| crystal | symmetry | case | functional | remark | result | experiment |
|---|---|---|---|---|---|---|
| AlBa3P3 | Cmce, orthorhombic | - | r2SCAN+rVV10 | without LO-TO splitting | highest Γ-point phonon frequency 403 cm-1 | - |
| diantimony trioxide (Sb2O3) | P2_1/c, monoclinic | -1.2% equibiaxial strain in (010) | rVV10 | without LO-TO splitting | highest Γ-point phonon frequency 583 cm-1 | unstrained Sb2O3 (Pccn): highest zone-centre phonon 683.3 cm⁻¹ (powder, Raman) |
| MgCr2F12 | P-1 | - | r2SCAN+U+rVV10 | - | E_exf 16.5 meV/Å^2; layer exfoliation energy (ΔE_exf) 24 meV per atom; monolayer ionization energy 9.39 eV; depth of the monolayer conduction band minimum below the vacuum level 8.46 eV | - |
| tin(IV) sulfide (SnS2) | - | two-dimensional structure, in-plane strain: -2.4%, biaxial | r2SCAN | - | E_vac − E_CBM 5.00 eV | - |
| Pr2O2Se | P-3m1 | - | r2SCAN | - | Bader partial charge averaged over Pr sites 2.09 e; Bader partial charge averaged over O sites -1.42 e; Bader partial charge averaged over Se sites -1.36 e | - |
| KLaFe(CN)6 | P-31c | - | r2SCAN | - | frequency of the strongest IR mode 2065 cm-1; intensity of the strongest infrared line 5267 km/mol; total IR intensity 10840 km/mol; max. polar LO freq. 2110 cm-1 | - |
| Ge2TeS | P21/m | - | HSE06+SOC | - | thermopower S (undoped, T = 600 K) 224 μV K⁻¹; thermopower S (undoped, T = 900 K) 162 μV K⁻¹ | - |
| Ga2SnZr5 | I4/mcm, tetragonal | - | r2SCAN | - | occupation n_4d per Zr atom 3.0; occupied Zr 4d band center relative to the Fermi level -1.56 eV; occupation n_4s per Ga atom 1.1; occupied Ga 4s band center relative to the Fermi level -6.58 eV; occupation n_4p per Ga atom 2.5; occupied Ga 4p band center relative to the Fermi level -2.13 eV | - |
| Ag2Se2SnTe | Cmc2_1, orthorhombic | - | HSE06+SOC | - | undoped electrical conductivity over relaxation time at 600 K 0.0069 ×10¹⁸ per Ω m s; undoped electrical conductivity over relaxation time at 900 K 0.095 ×10¹⁸ per Ω m s | - |
| crystalline Ti3Al/HfO2 gate stack, with 2 interfacial O atoms per nm² | - | - | r2SCAN with HSE06 band edges | a learned potential made the glass; doubtful | p-type Schottky barrier 4.207 eV | - |
| LaCoPdP2 | Cmme | Pt substituting for Pd, 1 in 6 | HSE06 | - | electronic density of states near the Fermi level (within about 0.4 eV) 0.303 states/eV per atom | - |
| FO3SbSe | P2_1/m, monoclinic | - | r2SCAN+rVV10 | has imaginary modes | frequency of the most unstable phonon mode -67 cm-1; phonon cut-off frequency ν_max 860 cm-1; highest zone-center longitudinal optical phonon frequency 860 cm-1 | - |
| As4BaBi6O20 | P-1, triclinic | - | r2SCAN shifted to the HSE06 gap | - | real part of the refractive index at 589 nm with the electric field 24° off the b axis 2.09; refractive index (589 nm, 51° from c) 2.12; principal refractive index at 589 nm (43° from a) 2.14 | - |
| samarium orthoaluminate perovskite | - | for T = 300 K | r2SCAN | - | intragrain lattice thermal conductivity along a for a grain size of 100 nm 5.7 W/m·K; phonon thermal conductivity in the b direction inside one 100 nm grain 5.1 W/m·K; intragrain lattice thermal conductivity along c for a grain size of 100 nm 5.7 W/m·K | - |
| Ba2CaAsO6 | Fm-3m | - | r2SCAN | - | volume per atom 14.0 Å³ per atom | - |
| CaMn3O13P3 | P2_1/m, monoclinic | - | r2SCAN+U | - | elastic shear modulus 45.5 GPa; E-modulus 117 GPa; Poisson's ratio 0.28; density 3.61 g cm⁻³; bulk modulus B 68.6 GPa; universal elastic anisotropy (AU) 2.2 | - |
| a-ZrO (atomic ratio Zr:O = 33.3:66.7) | - | As substitutional on Zr (As_Zr), average over sites, Fermi level at the valence band maximum, elemental references black arsenic and ω-phase zirconium | r2SCAN | the same calculation in HSE06 failed its lab check; a learned potential made the glass | formation energy in charge state +1 6.11 eV; formation energy in charge state 0 8.61 eV; formation energy in charge state -1 9.90 eV | - |
| AgK2LiSe2 | Ibam, orthorhombic | - | r2SCAN+rVV10 | - | electron density-of-states effective mass 0.25 mₑ; effective density of states in the conduction band at 300 K 3.2e+18 cm^-3; energy separation to the next conduction band 1.34 eV; effective hole mass 1.1 mₑ; hole DOS effective mass 2.4 mₑ; Nv at 300 K 9.2e+19 cm^-3 | - |
| GaPd2Sc2 | C2/c, monoclinic | - | r2SCAN | - | elastic shear modulus 27.1 GPa; E-modulus 75.3 GPa; Poisson's ratio 0.39; density 6.94 g cm⁻³; bulk modulus B 114 GPa; universal elastic anisotropy (AU) 2.8 | - |
| Cs3TeO4F | P-43m | - | r2SCAN+rVV10 | - | volume per atom 25.4 Å³ per atom | - |
| Y3NbO7 | C2221 | holes | r2SCAN+SOC | - | thermopower at 300 K for a doping level of 1e+18 cm⁻³ 592 μV K⁻¹; thermopower at 300 K for a doping level of 1e+19 cm⁻³ 395 μV K⁻¹; thermopower at 300 K for a doping level of 1e+20 cm⁻³ 206 μV K⁻¹; thermopower at 300 K for a doping level of 1e+21 cm⁻³ 79 μV K⁻¹ | - |
| AgNO2 | Imm2 | - | r2SCAN+rVV10 | - | closest N–O contact distance 1.25 angstrom; closest Ag–N contact distance 2.26 angstrom | - |
| Ga2HgSb4Si | I-42m, tetragonal | - | HSE06 | - | calculated energy band gap 0.47 eV | - |
| IrMn3 | Cmcm, orthorhombic | iridium-193 Mössbauer spectra | r2SCAN | - | mean IS (vs. metallic Ir) 0.84 mm/s | - |
| GaIrZr4 | P4/mcc, tetragonal | - | r2SCAN | - | Vzz(Zr) 7.50 ×10²¹ V/m²; EFG asymmetry (Zr) 0.52; absolute value of the nuclear quadrupole coupling constant of zirconium 31.9 MHz; position of the highest-frequency peak in the zirconium NQR spectrum 9.13 MHz; Vzz(Ga) 6.60 ×10²¹ V/m²; EFG asymmetry (Ga) 0.00 | - |
| Fe2Si | P-3m1 | -0.5% biaxial strain in the (0001) plane | r2SCAN | - | electronic density of states near the Fermi level (within about 0.2 eV) 0.375 states/eV per atom; DOS spin polarization near EF 65.53 %; highest spin moment of any atom 2.754 μB | - |
| GdHO5S | P2_1/c, monoclinic | - | r2SCAN | - | energy above hull (E_hull) 0.0 meV per atom; atomization energy per atom 5.19 eV atom⁻¹; density 5.11 g cm⁻³ | - |
| As4Ca2IrRh3 | P-4m2, tetragonal | - | r2SCAN | - | bulk modulus 134 GPa | - |
| Sr2AlNbO6 | Fm-3m | holes | r2SCAN+SOC | - | thermopower at 300 K for a doping level of 1e+18 cm⁻³ 712 μV K⁻¹; thermopower at 300 K for a doping level of 1e+19 cm⁻³ 514 μV K⁻¹; thermopower at 300 K for a doping level of 1e+20 cm⁻³ 319 μV K⁻¹; thermopower at 300 K for a doping level of 1e+21 cm⁻³ 145 μV K⁻¹ | - |
| Zn4Te3Se | P-43m | - | PBEsol | - | bulk modulus 53 GPa | - |
| KHS4 | P-1 | - | r2SCAN+rVV10 | - | absolute value of the nuclear quadrupole coupling constant of hydrogen 0.111 MHz; position of the highest-frequency peak in the hydrogen NQR spectrum 0.090 MHz | - |
| Mn3SbTe3 | P63/m | at 300 K | r2SCAN+rVV10 | - | wavenumber below which vibrational modes carry 50% of the heat current 32 cm-1; wavenumber below which vibrational modes carry 90% of the heat current 67 cm-1 | - |